Laboratory data

compound	conventional cell volume (measured) [Å³]
BaFe2P2 (I4/mmm, 10 atoms per cell)	183.5
GdIn3 (Pm-3m, 4 atoms per cell, powder, 297 K, X-ray diffraction)	97.72
C18H12F4MnN2O6 (P-1, 43 atoms per cell, 291 K, diffraction)	461.3
PrCd2 (P6/mmm, 3 atoms per cell, powder X-ray diffraction)	75.95